Simulation summary

## orthorhombic CsBi2CuS4 [Cmc21]
r2SCAN+rVV10 results
volume: 26 Å³/atom
measured: volume = 26.35 Å³/atom (diffraction)

## CsCl-type HfOs
PBEsol results
volume: 17 Å³/atom
measured: volume = 16.99 Å³/atom (diffraction)

## cubic SrF2 [Fm-3m], -0.75% biaxial strain in the (110) plane
vdW-DF-cx results
volume: 16 Å³/atom
measured: unstrained SrF2 (Fm-3m): volume = 15.54 Å³/atom (diffraction)

## tetragonal ScAlAs2 [I-42d]
r2SCANh results
volume: 25 Å³/atom